ThMn2Ga2 (I4/mmm, No. 139)
functional: DFT-r2SCAN
theoretical density: 8.32 g/cm³
cohesion energy: 4.09 eV per atom
DOS at the Fermi level: 0.419 per eV per atom

ordered Nb0.25Ta0.75 (P4/mmm, No. 123)
functional: PET-MAD-S 1.6 (machine-learned potential)
C44: 40.32 GPa
ν (Hill average): 0.393
polycrystalline longitudinal elastic wave velocity v_l: 3.389 km s⁻¹
v_t (polycrystal): 1.424 km s⁻¹
elastic Debye temperature θ_D: 182.2 K
lab value: Nb0.25Ta0.75 (alloy, Im-3m): Debye temperature = 260 K

α-sodium cobalt oxide
functional: DFT-PBE
electron band mass: 1.11 m_e

cubic cesium cadmium chloride
functional: WC
calculated minimum direct band gap: 2.115 eV
lab value: CsCdCl3 (P63/mmc): optical gap = 4.75 eV (optical absorption)

Hg2SnF3 (R-3m, No. 166)
functional: r²SCAN+rVV10, from the optical spectrum
Drude plasma energy ħω_p: 4.44 eV

ScMoF6 (Fm-3m, No. 225)
functional: DFT-r2SCAN
theoretical density: 3.17 g/cm³
energy relative to the most stable decomposition products: 6 meV per atom
cohesion energy: 5.29 eV per atom

Ag5Fe3Al2S10 (Pm, No. 6)
functional: DFT-r2SCAN
theoretical density: 4.28 g/cm³
energy relative to the most stable decomposition products: 29 meV per atom
cohesion energy: 3.86 eV per atom

ordered AlAs0.5Sb0.5 (P-4m2, No. 115), at a pressure of 2 GPa
functional: PET-OMat-S (machine-learned potential)
volume per atom: 26 Å^3/atom

ceria (cerium dioxide)
functional: DFT-r2SCAN
lowest zone-centre optic mode frequency (negative when imaginary): 270.9 cm⁻¹

La2CoGeO6 (P4/mmm, No. 123)
functional: PW91+U
calculated energy gap: 0.0 eV

Zr2Rh2In (P4/mbm, No. 127)
functional: DFT-r2SCAN
theoretical density: 8.95 g/cm³
energy relative to the most stable decomposition products: 7 meV per atom
cohesion energy: 5.72 eV per atom
DOS at the Fermi level: 0.59 per eV per atom

ordered HgI0.5Br0.5 (I4mm, No. 107)
functional: r²SCAN+rVV10
theoretical density: 7.74 g/cm³
energy relative to the most stable decomposition products: 4 meV per atom
cohesion energy: 1.49 eV per atom

YbAg3 (I4/mmm, No. 139)
functional: DFT-PBE
theoretical density: 9.91 g/cm³
energy relative to the most stable decomposition products: 53 meV per atom
cohesion energy: 2.52 eV per atom
DOS at the Fermi level: 0.84 per eV per atom

MgSnSb2 (P-4m2, No. 115)
functional: r²SCAN+rVV10
theoretical density: 4.69 g/cm³
energy relative to the most stable decomposition products: 40 meV per atom
cohesion energy: 2.87 eV per atom
DOS at the Fermi level: 0.01 per eV per atom

B3AsSe6 (P31m, No. 157)
functional: DFT-r2SCAN
ΔE_f: -0.1 eV per atom

LaPd2Ga3 (P6/mmm, No. 191)
functional: DFT-r2SCAN
volume per atom: 18 Å^3/atom
lab value: volume = 18.29 Å³/atom (diffraction)

Ta2Mo3B4 (P-4m2, No. 115), spin polarization neglected
functional: DFT-PBE
calculated energy gap: 0.0 eV

RbSn (P4_2/n, No. 86)
functional: DFT-r2SCAN
theoretical density: 3.82 g/cm³
cohesion energy: 2.36 eV per atom

LuCuSbF (P4/nmm, No. 129)
functional: DFT-HSE06
calculated E_g^dir: 0.35 eV

KNiRuF7 (Imma, No. 74)
functional: DFT-r2SCAN
largest altermagnetic band splitting: 0.23 eV
average altermagnetic (AM) splitting of opposite-spin bands: 0.035 eV
E(lowest non-altermagnetic order) − E(lowest altermagnetic order): 0.1 meV per magnetic atom

nickeline (NiAs) (P63/mmc), at 4 GPa
functional: DFT-r2SCAN
DOS within ~0.2 eV of E_F: 0.455 states/eV per atom
⟨v_F⟩: 6.675 10⁵ m/s

CsCl-type ruthenium aluminide, -2.25% (111) biaxial strain
functional: DFT-r2SCAN
volume per atom: 13 Å^3/atom
lab value: unstrained RuAl (Pm-3m): volume = 13.39 Å³/atom (diffraction)

LuCrF5 (P4/mmm)
functional: DFT-r2SCAN
volume per atom: 20 Å^3/atom

magnesite (magnesium carbonate), -1% (0001) biaxial strain
functional: TPSS
calculated minimum direct band gap: 5.781 eV

zincblende cadmium selenide
functional: MS2
calculated energy gap: 0.9 eV
lab value: band gap = 1.71 eV (zinc blende)

CaPb (P4/mmm, No. 123)
functional: DFT-PBEsol
bulk resistivity at room temperature: 16 μΩ cm

MoAg2 (Immm, No. 71)
functional: DFT-PBEsol
lowest zone-centre optic mode frequency (negative when imaginary): 90.40 cm⁻¹

cubic perovskite KNiF3 (Pm-3m)
functional: DFT-PBE
theoretical density: 3.84 g/cm³
energy relative to the most stable decomposition products: -23 meV per atom
cohesion energy: 4.02 eV per atom
lab value: density = 3.986 g/cm³ (cubic perovskite, 298 K, X-ray density)

CuZn2GaS4 (I-4, No. 82)
functional: DD-r²SCANH with spin-orbit coupling
calculated energy gap: 2.7 eV

Ga4Se3S (Pm)
functional: vdW-DF-cx
volume per atom: 24 Å^3/atom

CuAl3 (P4/mmm, No. 123)
functional: DFT-r2SCAN
volume per atom: 15 Å^3/atom

rhombohedral antimony, at a pressure of 1 GPa
functional: DFT-r2SCAN
remark: doubtful
DOS within ~0.2 eV of E_F: 0.098 states/eV per atom